DFT (LDA) predicts that rhombohedral ZnBeSeTe (space group R3m) has a V/N of 21.4 Å3/atom.
r2SCAN+U predicts that tetragonal MnOF2 (space group I4/mcm) has a V/N of 12.9 Å3/atom.
PET-OMAD-S (machine-learned potential) predicts that tetragonal ZnMgNa2As2 (space group P-4m2) has a V/N of 21.2 Å3/atom.
r2SCANh gives tetragonal WBO4 (space group I4_1/amd) a V/N of 8.8 Å3/atom.
DFT-PBEsol gives wurtzite BP (space group P63mc) a V/N of 11.5 Å3/atom. In experiments on BP (F-43m), the volume is 11.77 Å³/atom (diffraction).
DFT (r2SCAN) gives trigonal Na2TeO3 (sodium tellurite) (space group P-3) a V/N of 15.1 Å3/atom. Experimentally, Na2TeO3 (P21/c) has a volume of 14.67 Å³/atom (diffraction).
r2SCAN+U gives tetragonal VAlMgO4 (space group P4_1) a V/N of 10.1 Å3/atom.
r2SCAN+U+rVV10 predicts that rhombohedral Mn2HgCs3Br9 (space group R3m) has a V/N of 32.8 Å3/atom.
DFT (r2SCAN) gives B2 RuTi a V/N of 14.4 Å3/atom. Measurements on RuTi (Pm-3m) find a volume of 14.47 Å³/atom (diffraction).
DFT (r2SCAN) gives rhombohedral Al3NiGe (space group R-3m) a V/N of 17.0 Å3/atom.
PET-OMat-S (machine-learned potential) gives AlNi (space group P-3m1) a V/N of 12.9 Å3/atom. In experiments on AlNi (Pm-3m), the volume is 11.96 Å³/atom (diffraction).
PET-OMAD-S (machine-learned potential) gives tetragonal SnAuPd (space group I4/mmm) a V/N of 18.4 Å3/atom.
DFT-PBEsol gives Os (space group P63/mmc) a V/N of 13.9 Å3/atom. Experiment gives it a volume of 13.98 Å³/atom (diffraction).
rev-vdW-DF2 predicts that Lu2AsBr2 (space group P-3m1) has a V/N of 26.4 Å3/atom.
r2SCAN+rVV10 predicts that rhombohedral ZnCs4As2 (space group R-3m) has a V/N of 44.3 Å3/atom.
r2SCAN+rVV10 predicts that rhombohedral PtGeTe3 (space group R3m) has a V/N of 26.6 Å3/atom.